1. KAtBr4 (I4/mcm): r²SCAN+rVV10 distance to the convex hull 0.0 meV per atom, mass density 4.29 g/cm3, formation energy E_f calculated with spin–orbit coupling (SOC) -0.844 eV per atom
2. RbLiGa2H8 (No. 148): r2SCAN distance to the convex hull 10 meV per atom, cohesive energy (E_coh) 2.43 eV per atom, mass density 2.40 g/cm3
3. TlAgSe (No. 62): r2SCAN distance to the convex hull 0.0 meV per atom, cohesive energy (E_coh) 2.81 eV per atom, mass density 8.74 g/cm3, formation energy E_f calculated with spin–orbit coupling (SOC) -0.271 eV per atom; vs experiment: density 8.93 g/cm³ (TiNiSi type, X-ray diffraction), formation enthalpy -74.3 kJ/mol, or -0.2567 eV/atom (298 K, EMF)
4. BaHfN2 (No. 129): r2SCAN distance to the convex hull 0.0 meV per atom, cohesive energy (E_coh) 6.07 eV per atom, mass density 7.97 g/cm3, formation energy E_f calculated with spin–orbit coupling (SOC) -1.574 eV per atom
5. Ra2ScOsO6 (No. 225): r2SCAN distance to the convex hull 0.0 meV per atom, cohesive energy (E_coh) 5.90 eV per atom, mass density 9.24 g/cm3, formation energy E_f calculated with spin–orbit coupling (SOC) -2.687 eV per atom
6. strontium pyroarsenate (No. 12): r2SCAN distance to the convex hull 38 meV per atom, cohesive energy (E_coh) 4.90 eV per atom, mass density 4.06 g/cm3
7. BaGePoO6 (No. 188): r2SCAN distance to the convex hull 42 meV per atom, cohesive energy (E_coh) 4.51 eV per atom, mass density 6.13 g/cm3, formation energy E_f calculated with spin–orbit coupling (SOC) -1.636 eV per atom
8. CuC6H8O4·2H2O (P-1): r²SCAN+rVV10 distance to the convex hull 115 meV per atom, cohesive energy (E_coh) 4.47 eV per atom, mass density 2.05 g/cm3